Calculated properties

TaWN (P3m1, no. 156)
functional: PBEsol
elastic stiffness c13: 286.8 GPa
elastic stiffness c33: 456.5 GPa
elastic stiffness c44: 116.5 GPa
unscreened plasma energy averaged over polarisation directions: 7.300 eV
intraband plasma frequency ω$_{p}$ (E ∥ ab): 6.897 eV
intraband plasma frequency ω$_{p}$ (E ∥ c): 8.046 eV

TiSi3C4 (P-4m2), -2% biaxial strain in the (001) plane
functional: PBEsol
elastic stiffness c13: 148.7 GPa
elastic stiffness c33: 392.8 GPa
elastic stiffness c44: 45.12 GPa
elastic strain energy: 10.64 meV/atom
direction-averaged in-plane stress σ$_{ip}$ (positive for tension): -7.763 GPa
Poisson's ratio (Hill): 0.343

ZrTaCN (P4/mmm, no. 123)
functional: LDA
elastic stiffness c13: 119.7 GPa
elastic stiffness c33: 674.9 GPa
elastic stiffness c44: 155.8 GPa
Poisson's ratio (Hill): 0.235
longitudinal sound speed in the polycrystalline material: 7.279 km/s
transverse sound velocity v$_{t}$ of the polycrystalline aggregate: 4.284 km/s

Ru3Cu (P-6m2)
functional: r2SCAN
elastic stiffness c13: 156.1 GPa
elastic stiffness c33: 446.2 GPa
elastic stiffness c44: 92.47 GPa
Poisson's ratio (Hill): 0.294
longitudinal sound speed in the polycrystalline material: 6.174 km/s
transverse sound velocity v$_{t}$ of the polycrystalline aggregate: 3.333 km/s

LuBSe$_{3}$ (R$\bar{3}$c, no. 167)
functional: LDA
elastic stiffness c13: 49.72 GPa
elastic stiffness c33: 67.28 GPa
elastic stiffness c44: 29.72 GPa
Poisson's ratio (Hill): 0.327
longitudinal sound speed in the polycrystalline material: 4.042 km/s
transverse sound velocity v$_{t}$ of the polycrystalline aggregate: 2.049 km/s

MgCdHgS3 (P3m1)
functional: PBEsol
elastic stiffness c13: 42.13 GPa
elastic stiffness c33: 91.58 GPa
elastic stiffness c44: 14.60 GPa
Poisson's ratio (Hill): 0.370
longitudinal sound speed in the polycrystalline material: 4.078 km/s
transverse sound velocity v$_{t}$ of the polycrystalline aggregate: 1.850 km/s

HfTaB2 (P4/mmm), on the lattice of HfTaC2
functional: PBEsol
elastic stiffness c13: 120.6 GPa
elastic stiffness c33: 733.1 GPa
elastic stiffness c44: 117.6 GPa
Poisson's ratio (Hill): 0.274
longitudinal sound speed in the polycrystalline material: 6.319 km/s
transverse sound velocity v$_{t}$ of the polycrystalline aggregate: 3.524 km/s

TiTaRe$_{2}$ (P4mm, no. 99)
functional: PBEsol
elastic stiffness c13: 191.6 GPa
elastic stiffness c33: 369.8 GPa
elastic stiffness c44: 122.2 GPa
unscreened plasma energy averaged over polarisation directions: 5.856 eV
intraband plasma frequency ω$_{p}$ (E ∥ ab): 6.023 eV
intraband plasma frequency ω$_{p}$ (E ∥ c): 5.508 eV

sederholmite (nickel selenide)
functional: PBEsol
elastic stiffness c13: 100.6 GPa
elastic stiffness c33: 203.4 GPa
elastic stiffness c44: 22.95 GPa
unscreened plasma energy averaged over polarisation directions: 5.362 eV
intraband plasma frequency ω$_{p}$ (E ∥ ab): 4.804 eV
intraband plasma frequency ω$_{p}$ (E ∥ c): 6.333 eV

RuIrCuAl (P4mm, no. 99)
functional: r2SCAN
elastic stiffness c13: 210.1 GPa
elastic stiffness c33: 253.8 GPa
elastic stiffness c44: 184.0 GPa
unscreened plasma energy averaged over polarisation directions: 4.313 eV
intraband plasma frequency ω$_{p}$ (E ∥ ab): 4.802 eV
intraband plasma frequency ω$_{p}$ (E ∥ c): 3.111 eV

Nb$_{2}$MoRu (P4/mmm, no. 123)
functional: r2SCAN
elastic stiffness c13: 138.2 GPa
elastic stiffness c33: 431.9 GPa
elastic stiffness c44: 78.11 GPa
unscreened plasma energy averaged over polarisation directions: 4.475 eV
intraband plasma frequency ω$_{p}$ (E ∥ ab): 4.524 eV
intraband plasma frequency ω$_{p}$ (E ∥ c): 4.373 eV

hcp scandium (P6$_{3}$/mmc, no. 194)
functional: PBEsol
elastic stiffness c13: 29.97 GPa
elastic stiffness c33: 106.2 GPa
elastic stiffness c44: 32.44 GPa
Poisson's ratio (Hill): 0.251
longitudinal sound speed in the polycrystalline material: 5.720 km/s
transverse sound velocity v$_{t}$ of the polycrystalline aggregate: 3.299 km/s
lab value: C13 29.4 GPa (α, close-packed hexagonal, single crystal, 300 K), C33 107 GPa (hexagonal, single crystal, 298 K), C44 27.7 GPa (295 K, measured values compiled by Hearmon), Poisson's ratio 0.27 (polycrystal, 298 K), longitudinal speed of sound 5.57 km/s, transverse speed of sound 3.07 km/s (polycrystal, transducer transit time)

AgScS$_{2}$ (R$\bar{3}$m, no. 166)
functional: PBEsol
elastic stiffness c13: 66.98 GPa
elastic stiffness c33: 101.2 GPa
elastic stiffness c44: 2.04 GPa
Poisson's ratio (Hill): 0.427

Mo$_{2}$AsB (P$\bar{6}$m2, no. 187)
functional: r2SCAN
elastic stiffness c13: 173.1 GPa
elastic stiffness c33: 497.6 GPa
elastic stiffness c44: 180.4 GPa
Poisson's ratio (Hill): 0.258
longitudinal sound speed in the polycrystalline material: 6.939 km/s
transverse sound velocity v$_{t}$ of the polycrystalline aggregate: 3.963 km/s

YGaN$_{2}$ (P$\bar{4}$m2, no. 115)
functional: PBEsol
elastic stiffness c13: 120.2 GPa
elastic stiffness c33: 171.9 GPa
elastic stiffness c44: 26.47 GPa
Poisson's ratio (Hill): 0.391
longitudinal sound speed in the polycrystalline material: 5.817 km/s
transverse sound velocity v$_{t}$ of the polycrystalline aggregate: 2.463 km/s

TiMo$_{2}$Al (P4/mmm, no. 123)
functional: PBEsol
elastic stiffness c13: 103.1 GPa
elastic stiffness c33: 337.6 GPa
elastic stiffness c44: 62.87 GPa
unscreened plasma energy averaged over polarisation directions: 4.699 eV
intraband plasma frequency ω$_{p}$ (E ∥ ab): 3.194 eV
intraband plasma frequency ω$_{p}$ (E ∥ c): 6.771 eV

Al$_{3}$Sb$_{2}$As (I$\bar{4}$m2, no. 119)
functional: PBEsol
elastic stiffness c13: 44.39 GPa
elastic stiffness c33: 86.29 GPa
elastic stiffness c44: 39.69 GPa
Poisson's ratio (Hill): 0.274
empirically estimated Vickers hardness: 4.733 GPa
longitudinal sound speed in the polycrystalline material: 4.966 km/s

WVN$_{2}$ (P$\bar{6}$m2, no. 187)
functional: r2SCAN
elastic stiffness c13: 190.6 GPa
elastic stiffness c33: 834.6 GPa
elastic stiffness c44: 199.1 GPa
unscreened plasma energy averaged over polarisation directions: 5.390 eV
intraband plasma frequency ω$_{p}$ (E ∥ ab): 5.282 eV
intraband plasma frequency ω$_{p}$ (E ∥ c): 5.599 eV

HfTiCN (P3m1, no. 156)
functional: PBEsol
elastic stiffness c13: 117.8 GPa
elastic stiffness c33: 554.0 GPa
elastic stiffness c44: 116.4 GPa
unscreened plasma energy averaged over polarisation directions: 4.388 eV
intraband plasma frequency ω$_{p}$ (E ∥ ab): 3.653 eV
intraband plasma frequency ω$_{p}$ (E ∥ c): 5.576 eV

Nb$_{2}$CSi (P$\bar{6}$m2, no. 187)
functional: r2SCAN
elastic stiffness c13: 116.3 GPa
elastic stiffness c33: 446.1 GPa
elastic stiffness c44: 131.6 GPa
unscreened plasma energy averaged over polarisation directions: 3.061 eV
intraband plasma frequency ω$_{p}$ (E ∥ ab): 3.402 eV
intraband plasma frequency ω$_{p}$ (E ∥ c): 2.227 eV

SnSi5N8 (R-3m)
functional: GFN1-xTB (tight binding)
elastic stiffness c13: 119.0 GPa
elastic stiffness c33: 499.2 GPa
elastic stiffness c44: 172.0 GPa
Poisson's ratio (Hill): 0.199
empirically estimated Vickers hardness: 26.21 GPa
longitudinal sound speed in the polycrystalline material: 9.860 km/s

Pt$_{2}$CuAl (P3m1, no. 156)
functional: r2SCAN
elastic stiffness c13: 126.3 GPa
elastic stiffness c33: 341.5 GPa
elastic stiffness c44: 53.56 GPa
unscreened plasma energy averaged over polarisation directions: 5.727 eV
intraband plasma frequency ω$_{p}$ (E ∥ ab): 6.595 eV
intraband plasma frequency ω$_{p}$ (E ∥ c): 3.379 eV

BeHgS2 (P-4m2)
functional: LDA
elastic stiffness c13: 70.41 GPa
elastic stiffness c33: 127.1 GPa
elastic stiffness c44: 42.06 GPa
Poisson's ratio (Hill): 0.327
longitudinal sound speed in the polycrystalline material: 4.522 km/s
transverse sound velocity v$_{t}$ of the polycrystalline aggregate: 2.295 km/s

NbHfCN (P4/mmm)
functional: PBEsol
elastic stiffness c13: 120.6 GPa
elastic stiffness c33: 607.8 GPa
elastic stiffness c44: 147.1 GPa
unscreened plasma energy averaged over polarisation directions: 7.445 eV
intraband plasma frequency ω$_{p}$ (E ∥ ab): 7.457 eV
intraband plasma frequency ω$_{p}$ (E ∥ c): 7.420 eV